hybrid DFT (HSE06) gives Ra3Ir2H12 (space group P-3m1, trigonal) a theoretical band gap of 4.28 eV.
In experiments on C (P63/mmc), the band gap is 0.0 eV (graphite, 0 K). MS2 gives graphite (C) (space group P63/mmc, hexagonal) a theoretical band gap of 0.00 eV.
hybrid DFT (HSE06) gives AgZn2GaS4 (space group I-42m) a theoretical band gap of 2.72 eV.
hybrid DFT (HSE06) predicts that Y4Cu7O16 (space group P-1) has a theoretical band gap of 1.08 eV.
hybrid DFT (HSE06) predicts that AuGaSe2 (space group P42/m, tetragonal) has a theoretical band gap of 2.80 eV.
DFT (r2SCAN) gives ZnGe12Si16P3 (space group P1) a theoretical band gap of 0.00 eV.
GLLB-SC predicts that ordered In0.25Al0.75As (space group Cm, monoclinic) has a theoretical band gap of 2.24 eV.
In experiments on Mg0.2Zn0.8O (wurtzite, P63mc), the band gap is 3.58 eV (film, 300 K, UV-Vis transmittance and reflectance). GW (G0W0@r2SCAN) predicts that ordered Mg0.2Zn0.8O (space group I4/mmm, tetragonal) ((100) plane strained biaxially by +1.5%, remaining dimensions unchanged) has a theoretical band gap of 2.94 eV.
hybrid DFT (HSE06) predicts that Ba3Au2P4 (space group C2/m) has a theoretical band gap of 0.00 eV.
Experiment gives CaF2 (Fm-3m) a band gap of 12.0 eV (298 K). hybrid DFT (HSE06) gives CaF2 (space group Pnma, orthorhombic) a theoretical band gap of 10.02 eV.
In the lab, Rh2O3 (R-3c) shows an optical gap of 1.22 eV (Rh2O3-I, corundum, indirect, weak transition near 830 nm, reflectance). DD-RSH-CAM with spin-orbit coupling predicts that alpha-Rh2O3 has a theoretical band gap of 2.59 eV.
r2SCAN+U gives SrCuVO4(OH) (space group P212121, orthorhombic) a theoretical band gap of 2.33 eV.
hybrid DFT (HSE06) gives BaCaAl2Bi4 (space group Imma) a theoretical band gap of 0.00 eV.
HISS gives a (001) slab of Nb2Sn3 (space group Cmce, orthorhombic) (14.2 Å slab) a theoretical band gap of 0.00 eV.
DFT (PBEsol) predicts that SbInF6 (space group R-3, rhombohedral) has a theoretical band gap of 2.94 eV.
As measured, BaSiN2 (Cmce) has an optical gap of 4.1 eV (roughly, at an unstated temperature). G0W0 with spin-orbit coupling gives BaSiN2 (space group Cmce, orthorhombic) a theoretical band gap of 4.64 eV.
hybrid DFT (HSE06) predicts that stannite CuZn2InS4 has a theoretical band gap of 2.06 eV.
MS1 gives HfFeAs (space group P-62m) (remark: not the ground state) a theoretical band gap of 0.00 eV.
hybrid DFT (HSE06) gives ordered BeZn1.5Cd0.5SeTe2 (space group C2, monoclinic) a theoretical band gap of 2.20 eV.
DFT (r2SCAN) predicts that Ti6ZnSb2 (space group P-62m, hexagonal) has a theoretical band gap of 0.00 eV.
hybrid DFT (HSE06) gives AgPuF6 (space group R-3, rhombohedral) a theoretical band gap of 1.67 eV.
hybrid DFT (HSE06) gives Fr2TlSbI6 (space group Fm-3m, cubic) a theoretical band gap of 0.98 eV.
hybrid DFT (HSE06) predicts that ordered Mg0.2Cd0.8S (space group I-4, tetragonal) has a theoretical band gap of 2.59 eV.
hybrid DFT (HSE06) gives a (010) slab of ordered InP0.5As0.5 (space group Cm, monoclinic) (10.6 Å slab) a theoretical band gap of 1.51 eV.
hybrid DFT (HSE06) predicts that a random solid solution of Cu2Si0.75Ge0.25Se3 (space group Cc, monoclinic) has a theoretical band gap of 1.03 eV.
DFT (r2SCAN) predicts that Sr2N2S (space group C2/c, monoclinic) has a theoretical band gap of 0.78 eV.
hybrid DFT (HSE06) gives Cs5AuO2Se (space group P4/mmm, tetragonal) (lattice parameters set to Cs5AuO2Te values) a theoretical band gap of 2.24 eV.
hybrid DFT (HSE06) gives IrNiAg3Ru2 (space group Cm) a theoretical band gap of 0.00 eV.
Experiment gives CdSnO3 (R-3) a band gap of 3.07 eV (ilmenite). hybrid DFT (HSE06) gives ilmenite CdSnO3 (space group R-3, rhombohedral) a theoretical band gap of 2.63 eV.
DFT (r2SCAN) gives Ta4AlC2 (space group Cmcm, orthorhombic) a theoretical band gap of 0.00 eV.
DD-r2SCANH with spin-orbit coupling gives LiAuGe2Cl6 (space group P1, triclinic) a theoretical band gap of 5.58 eV.
r2SCAN+rVV10 gives Rb3AuSn4 (space group Pmmn) a theoretical band gap of 0.72 eV.